| Formula | Symmetry | Theory | r2SCAN-calculated gap in the absence of spin-orbit effects [eV] | expt. |
|---|---|---|---|---|
| SrAl2Te4 (strontium aluminum telluride) | Cccm, no. 66 | r²SCAN | 1.91 | - |
| Mg(BF4)F | C2/c, no. 15 | r²SCAN | 8.48 | - |
| Cs3Pb2CdBr9 (cesium lead cadmium bromide) | P-3m1, no. 164 | r²SCAN | 2.50 | - |
| HfTiO4 (hafnium titanium oxide) | P2/c, no. 13 | r²SCAN | 3.54 | HfTiO4 (orthorhombic, Pbcn): optical gap 3.42 eV (film, as deposited, indirect allowed transition, XPS Hf:Ti 0.48:0.52, optical absorption) |
| C2H5O6P | P2_1/c, no. 14 | r²SCAN | 5.74 | - |
| RbSrSbCl6 | P312 | r²SCAN | 3.82 | - |
| Li2LaBiSe4 (lithium lanthanum bismuth selenide) | P2/m, no. 10 | r²SCAN | 1.73 | - |
| Cs2Ca3Cl8 (cesium calcium chloride) | C2/m, no. 12 | r²SCAN | 5.94 | - |
| LiRaYS3 (lithium radium yttrium sulfide) | Cmcm, no. 63 | r²SCAN | 2.35 | - |
| Rb4Cd3Cl10 | I4/mmm | r²SCAN | 2.91 | - |
| Na2(NH3)8P3H3 | P2_1/m, no. 11 | r²SCAN | 2.75 | - |
| Hg2Sb3Br | C2/c, no. 15 | r²SCAN | 0.98 | - |
| C8H10O4 | P-1, no. 2 | r²SCAN | 2.64 | - |
| CsIF8 | P4/nmm | r²SCAN | 2.57 | - |
| LaAs3O9 | C222_1, no. 20 | r²SCAN | 3.99 | - |
| CsLiY2O4 (cesium lithium yttrium oxide) | Cmcm, no. 63 | r²SCAN | 4.13 | - |
| Sr3SiO | Imma, no. 74 | r²SCAN | 0.37 | Sr3SiO (Pnma): optical gap 0.84 eV (from a Tauc plot for a direct gap, at room temperature, by diffuse reflectance, on a pressed powder) |
| LiCa2AuN2 (lithium calcium gold nitride) | P4_2/mnm, no. 136 | r²SCAN | 1.13 | - |
| RbHIF7 | P-1 | r²SCAN | 5.42 | - |
| Cd2OS | Pnma | r²SCAN | 0.54 | - |
| GaPO4·H2O | C2/c | r²SCAN | 5.15 | - |
| C10H8N2O7P2Sn3 | P-1 | r²SCAN | 2.03 | - |
| Sr3ZnSi2 (strontium zinc silicide) | P2_1/c, no. 14 | r²SCAN | 0.82 | - |
| Rb4P2S6 | P2_1/c, no. 14 | r²SCAN | 3.37 | - |